DFT results

crystal	symmetry	case	functional	remark	result	expt.
YbRu2P2	I4/mmm	-	r²SCAN	-	L* (CIELAB colour) 73; a* 2; colour coordinate b* 1; metric chroma C*_ab 2	-
Ti2Mo2C3	C2/m	-	r²SCAN	-	absorption cross section per unit volume of a small sphere in water from 400 to 700 nm 14 μm²/μm³; absorption cross section per unit volume of a small sphere in water from 700 to 1350 nm 4.9 μm²/μm³	-
MnAuSn	F-43m	(110) surface	r²SCAN	-	E_vac − E_F 4.52 eV	-
beta-Si3N4	P6_3/m	Sn_Si, growth conditions giving the lowest defect formation energy	r2SCAN with HSE06 band edges	-	E_form (E_F at midgap) 2.90 eV	-
Ag2CrZr2S6	P2/c	-	r²SCAN	-	Bader partial charge averaged over Ag sites 0.53 e; Bader partial charge averaged over Cr sites 1.37 e; Bader partial charge averaged over Zr sites 2.08 e; Bader partial charge averaged over S sites -1.10 e	-
TiZn2Ga	P4/mmm	-	r²SCAN	-	elastic stiffness constant C11 210 GPa; elastic stiffness constant C12 80.6 GPa; elastic stiffness constant C13 70.3 GPa; elastic stiffness constant C33 199 GPa; elastic stiffness constant C44 85.3 GPa; elastic stiffness constant C66 90.9 GPa	-
CaSO4	I41/a	-	r²SCAN	-	mean atomic volume 11.4 Å^3/atom	CaSO4 (Cmcm): volume 12.72 Å³/atom (diffraction)
CoFeS4	P2_1/c	-	r²SCAN	-	calculated band gap in the semiconducting spin channel 1.44 eV	-
TiVAl2	I4/mmm	(100) slab, 5.8 Å thick layer	r2SCAN+SOC	doubtful: the cells may be in different spin or electronic states, so their differences needn't come from the stated change	E_vac − E_F 4.21 eV	-
Chevrel-phase LaMo6S8	-	-	r²SCAN	-	5d-projected electron count per La site in the occupied bands 1.7; 4f-projected electron count per La site in the occupied bands 0.2; barycentre of the filled part of the La 4f band referenced to the Fermi energy -2.26 eV; 4d-projected electron count per Mo site in the occupied bands 5.2; barycentre of the filled part of the Mo 4d band referenced to the Fermi energy -2.60 eV; 3p-projected electron count per S site in the occupied bands 4.5	-
GaPS2Se2	C2	-	GGA-PBEsol	-	min. optical phonon freq. at Γ (imag. as negative) 53.68 1/cm; relative permittivity ε_r (electronic contribution, averaged over directions) 6.878; mean phonon thermal conductivity κ_ph at a temperature of 300 K 2.670 W/(m·K); κ_l,avg (300 K, no isotope scattering) 2.716 W/(m·K); directionally averaged long-wavelength refractive index 2.623	-
ordered Ba0.5Sr0.5Ga2O4	Imm2	-	r²SCAN	-	max. EO coefficient r_ij 1.26 pm/V; max. electro-optic FOM (n³r) 7.54 pm/V; largest electro-optic n³r normalised to the permittivity along the field 0.68 pm/V	-